Formula	Symmetry	System	observed	Functional	Remark	Result
Al8 Ni4 Y1	I4/mmm	-	-	r²SCAN	-	real part of the dielectric constant at a wavelength of 633 nm 1.7; imaginary part of the dielectric function at 633 nm 16
Ir3Pb on amorphous alumina	-	-	-	r²SCAN	a learned potential made the glass; this method failed a lab check: effective work function on HfO₂	effective metal work function 4.457 eV
platinum ditelluride (PtTe2)	C2/m	two-dimensional structure, 3 layers	-	r²SCAN+D3(BJ)	-	cleavage energy Ecl 0.47 J/m2
In2 Sn2 Sr3	Immm	-	-	r²SCAN	metallic, and in good metals electrons carry most of the heat	K/μ 1.53; longitudinal sound velocity vL 3.67 km/s; shear sound velocity 2.17 km/s; average speed of sound 2.40 km/s; Debye temperature 221 K; minimal lattice thermal conductivity (k_min) 0.42 W m-1 K-1
Ag1 Ga1 O5 S1	C2/c	-	-	r²SCAN	-	elastic constant C11 104 GPa; elastic constant C12 58.2 GPa; elastic constant C13 54.5 GPa; elastic constant C22 200 GPa; elastic constant C23 85.6 GPa; elastic constant C33 213 GPa
Ge2 In6 O9 Pt1	Fm-3m	Pt_Ge defect	-	HSE06	-	acceptor level (1-/0) above Ev 0.46 eV; acceptor level (1-/0) below Ec 2.08 eV; double acceptor level (2-/1-) above Ev 1.31 eV; double acceptor level (2-/1-) below Ec 1.24 eV; triple acceptor level (3-/2-) above Ev 1.74 eV; triple acceptor level (3-/2-) below Ec 0.80 eV
BaLaSb	I4/mmm	-	-	r²SCAN+rVV10	-	cell volume per atom 37.9 Å3/atom
Al2 Br4 Hg1 Pb1	C2/m	on the lattice of HgTl2PbBr4	-	HISS+SOC	doubtful	computed E_gap 0.37 eV
K2 Mn1 Na1 O4	Fddd	-	-	r²SCAN+U	-	largest sphere-integrated spin magnetic moment 1.54 Bohr magnetons; average spin splitting within 1 eV below the valence band maximum 0.018 eV; average spin splitting within 1 eV above the conduction band minimum 0.017 eV; min E(other magnetic orders) − min E(altermagnetic orders) 0.1 meV per magnetic atom
Mn2 Pd1 S4	Fd-3m	-	-	r²SCAN	-	electronic density of states at the Fermi level N(EF) 0.32 per eV per atom
Pd6AuAl	P4/mmm	-	-	r²SCAN	-	NN Pd–Al separation 2.69 Å; minimum Pd–Pd interatomic distance 2.69 Å; NN Pd–Au separation 2.80 Å
awaruite (Ni3Fe)	-	-1% uniaxial strain along [110]	-	PBEsol+DMFT	-	largest lasting magnetic moment of any d shell in the paramagnetic regime 2.541 Bohr magnetons; largest instantaneous d-shell magnetic moment 2.757 Bohr magnetons
ErHCl	R-3m	(0001) surface, ending in Cl over Er	-	r²SCAN+rVV10	-	outward relaxation of surface Cl atoms relative to the slab center 0.01 Å
AgCuIn2SeSTe2	P1	-	-	PBEsol	-	shear modulus (VRH average) 17.65 GPa; VRH Young's modulus 47.73 GPa; maximum phonon frequency at Γ (simulation cell) 285.1 cm^-1; mixing energy relative to AgCuIn2Se2Te2 and AgCuIn2S2Te2 in the C2 structure -1.217 meV/atom; Poisson's ratio (Voigt–Reuss–Hill average) 0.352; longitudinal sound velocity vl (polycrystalline) 3.646 km/s
Pt3GeBi5	P31m	-	-	r²SCAN+rVV10	-	compression modulus 64 GPa
C3H3AgN2	Pbca	-	-	r²SCAN+rVV10	-	energy separation between the two highest valence bands 0.00 eV
In1 Ir2 La2	C2/c	-	-	r²SCAN	-	formation energy from the elements -0.79 eV atom⁻¹
Bi1 Cl6 Na1 V1	P-31c	-	-	r²SCAN+U+rVV10	-	computed E_gap 2.39 eV
Ga1 I4 Ti1	C2/m	-	-	r²SCAN+U+rVV10	-	E above hull 51 meV/atom; density 4.83 g/cc; ΔHf (incl. SOC) -0.693 eV atom⁻¹
Cu2 Te3 Zr1	C2/m	Sb_Te defect, site 4i at 0.25 0 0.22	-	r²SCAN+rVV10 with HSE06 band edges	-	acceptor level (1-/0) above Ev 0.02 eV; acceptor level (1-/0) below Ec 0.28 eV
(100) Cd4 N2 Se1 surface	I-4	-	-	r²SCAN	-	γ_surf 0.48 J/m2
(010) Mn2 Se4 Ti1 surface	Cm	7.0 Å film	-	HISS	-	computed E_gap 1.77 eV
Ba2IrNiO6	Fm-3m	-	-	LDA	-	D(E) averaged from about 0.2 eV below to about 0.2 eV above EF 0.574 states/eV per atom; spin polarisation near the Fermi level 23.35 %; largest on-site spin moment 1.613 Bohr magnetons
FrGdS4	P4/nbm	-	-	r²SCAN+rVV10 shifted to the HSE06 gap	-	no(589 nm) 2.59; refractive index for 589 nm light polarised parallel to the c-axis 2.26
LaPdCuCd	R3m	-	-	LDA+SOC	-	computed E_gap 0.00 eV
zinc-blende aluminum phosphide	F-43m	+1.5% shear strain between [110] and [001]	unstrained AlP (zincblende, F-43m): electronic permittivity = 7.6 (300 K), refractive index = 3 (at 500 nm)	r²SCAN+D3(BJ)-ATM	-	lowest zone-center optical phonon frequency (negative if imaginary) 442.6 cm^-1; orientationally averaged electronic relative permittivity εr,∞ 7.319; direction-averaged n(0) 2.705
Al1 Co1 Ta1	P-62m	-	-	r²SCAN	-	electric field gradient (EFG) Vzz at tantalum nuclei -21.4 ×10²¹ V/m²; asymmetry parameter of the electric field gradient at Ta 0.70; abs(CQ) for Ta 1643 MHz; highest pure quadrupole resonance frequency of tantalum 334 MHz; electric field gradient (EFG) Vzz at aluminum nuclei 1.54 ×10²¹ V/m²; asymmetry parameter of the electric field gradient at Al 0.05
B1 Ge1 Mn6 Si1	P-6	-	-	MACE-MPA-0 (machine-learned potential)	-	shear sound speed (polycrystalline) 3.479 km/s; Debye characteristic temperature from elastic data 511.6 K
O9 Si3 Sr1 Zr1	P-6c2	-	-	r²SCAN	-	highest infrared-active longitudinal optical mode frequency 1123 cm^-1
A15 Nb3Pt	Pm-3n	-	volume = 17.16 Å³/atom (diffraction)	r²SCAN	-	cell volume per atom 17.3 Å3/atom
Ag2 Ba1 Pt3	P6/mmm	-	-	RPA@r²SCAN	-	formation energy from the elements -0.42 eV atom⁻¹
cuprorivaite (Egyptian blue)	-	-	-	r²SCAN	-	vibrational free energy at 50 K 93 meV/atom; vibrational free energy at 100 K 91 meV/atom; vibrational free energy at 200 K 84 meV/atom; vibrational free energy at 298 K 70 meV/atom; vibrational free energy at 600 K -2 meV/atom; vibrational free energy at 1000 K -150 meV/atom